We ran r²SCAN on Ca2Pt4SnSi3 in P-4m2 and found that its ε1 at 633 nm is -10 and its imaginary part of the relative permittivity at 633 nm is 16.

When holes in MgCd3Te4 in I-42m is calculated with HSE06 + SOC, the Seebeck coefficient α for a doping density of 1e+18/cm³ at 300 K is 485 μV K⁻¹, the Seebeck coefficient α for a doping density of 1e+19/cm³ at 300 K is 290 μV K⁻¹, the Seebeck coefficient α for a doping density of 1e+20/cm³ at 300 K is 119 μV K⁻¹ and the Seebeck coefficient α for a doping density of 1e+21/cm³ at 300 K is 34 μV K⁻¹.

When orthorhombic In₂Ca₃P₄ in Pnnm is calculated with HSE06 + SOC, the undoped electrical conductivity over relaxation time at 900 K is 0.00058 ×10¹⁸ per Ω m s.

When orthorhombic Ga₅MnSc₃ in Amm2 is calculated with r²SCAN, the net magnetization is 0.00 Bohr magnetons per atom.

When hexagonal RuWB₄ in P-6m2 is calculated with r²SCAN, the ε2^inter(0.5 eV) is 13, the ε2^inter(0.75 eV) is 44, the ε2^inter(1 eV) is 38, the ε2^inter(1.25 eV) is 15, the ε2^inter(1.5 eV) is 12 and the ε2^inter(2 eV) is 13.

We ran r2SCAN+rVV10 on monoclinic Hg₂AsCl₂ in C2/m and found that its calculated minimum vertical band gap in the presence of SOC is 1.99 eV.

We ran r²SCAN on orthorhombic Al₃Ni₂Sr in Cmcm and found that its shear modulus is 52.6 GPa, its E is 132 GPa, its Poisson's ratio ν is 0.26, its D_calc is 4.58 g/cm^3, its bulk modulus is 89.6 GPa and its universal elastic anisotropy (AU) is 0.71.

When P63/mmc Cd(10-10) on C2/m Al2O3(100) is calculated with r2SCAN+rVV10, the shortest film–substrate distance is 2.84 Å and the interfacial dipole energy is 0.693 eV.

When Ba(BrO3)2 in Fdd2 is calculated with PBEsol ΔSCF, scaled to measurement, the estimated lowest 4f→5d absorption energy of Ce³⁺ is 3.82 eV.

When monoclinic VZnP₂O₇ in P2₁/c is calculated with r2SCAN+U, the calculated minimum direct band gap is 2.36 eV.

We ran r2SCAN+rVV10 on NbSe₂(0001) grown on InSe(0001) (P6₃/mmc) and found that its shortest film–substrate distance is 3.52 Å and its interfacial dipole energy is 0.231 eV.

We ran r²SCAN on Sr2Au3Zn4Sn in P-4m2 and found that its unscreened Drude plasma energy is 4.76 eV, its minimum principal-axis bare plasma energy ħω_p,min is 2.40 eV, its lowest volume plasmon energy Ep is 10.98 eV, its Q_LSP (−ε′/ε″) at 633 nm is 0.54, its solar-weighted absorptance of an optically thick sample is 30 % and its luminous transmittance of a 10 nm thick film is 23 %.

We ran r²SCAN on orthorhombic In₃RhLa in Pnma and found that its In 5s orbital occupancy per atom is 1.1, its occupied In 5s band center relative to the Fermi level is -5.66 eV, its In 5p orbital occupancy per atom is 2.0 and its occupied In 5p band center relative to the Fermi level is -2.78 eV.

We ran HSE06 + SOC on holes in LiHSO4 in P21/c (remark: The holes are so heavy that they may hop rather than move in bands, which the calculation assumes) and found that its largest ratio of power factor to scattering time at 300 K is 12 ×10¹⁰ W/(m K² s), its largest ratio of power factor to scattering time at 600 K is 13 ×10¹⁰ W/(m K² s) and its largest ratio of power factor to scattering time at 900 K is 12 ×10¹⁰ W/(m K² s).

When triclinic SrBi₆O₂₀P₄ in P-1 is calculated with r²SCAN, the one-dimensional r.m.s. amplitude of vibration of strontium atoms at 298 K is 0.098 Å, the one-dimensional r.m.s. amplitude of vibration of bismuth atoms at 298 K is 0.089 Å, the one-dimensional r.m.s. amplitude of vibration of phosphorus atoms at 298 K is 0.077 Å and the one-dimensional r.m.s. amplitude of vibration of oxygen atoms at 298 K is 0.104 Å.

When monoclinic Ba₂NpCmO₆ in C2/m is calculated with r2SCAN+U, the formation enthalpy is -3.38 eV atom⁻¹.

When hexagonal ZrSrSi₃O₉ in P-6c2 is calculated with r²SCAN, the elastic stiffness C11 is 171 GPa, the elastic stiffness C12 is 66.9 GPa, the elastic stiffness C13 is 83.8 GPa, the elastic stiffness C33 is 206 GPa and the elastic stiffness C44 is 51.1 GPa.

We ran r2SCAN+rVV10 on tetragonal Sn₂HgMgAs₄ in I-4 and found that its arsenic 4s band centre (filled states only, valence band top at zero) is -10.67 eV, its As 4p orbital occupancy per atom is 4.0 and its arsenic 4p band centre (filled states only, valence band top at zero) is -2.48 eV.

We ran HSE on rhombohedral MoHf₃Ca₃N₈ in R-3m and found that its calculated minimum direct band gap is 1.11 eV, its calculated electronic band gap Eg with SOC included is 1.06 eV and its calculated minimum vertical band gap in the presence of SOC is 1.06 eV.

We ran HSE on monoclinic Cs₂I₄O₁₁ in P2₁/c and found that its calculated minimum direct band gap is 4.42 eV, its calculated electronic band gap Eg with SOC included is 4.26 eV and its calculated minimum vertical band gap in the presence of SOC is 4.35 eV.

When tetragonal NiV₂ in P4/nmm is calculated with r²SCAN, the formation enthalpy is -0.13 eV atom⁻¹.

We ran r²SCAN on rhombohedral Mn₃CrNb₂ in R-3m and found that its plasma frequency is 3.24 eV, its Fermi-surface rms average of vF is 2.58 ×10⁵ m/s, its ρ0 × λ is 13.7 ×10⁻¹⁶ Ω m², its ωp,min is 3.04 eV, its largest principal plasma frequency is 3.61 eV and its electrical resistivity times electron mean free path (ρ·λ) for transport along the best axis is 11.6 ×10⁻¹⁶ Ω m².

When orthorhombic Sn₅Cu₆Y₃ in Immm is calculated with r²SCAN, the density of states at the Fermi level is 0.26 per eV per atom.

When hexagonal Fe₂Nb in P6₂22 is calculated with r2SCAN+rVV10, the maximum local moment m_max is 2.59 μ_B, the saturation magnetisation μ_0M_s is 1.19 T, the magnitude of the spin polarization at the Fermi level is 18 % and the energy of the lowest non-ferromagnetic order relative to the ferromagnetic state is 69 meV per magnetic atom.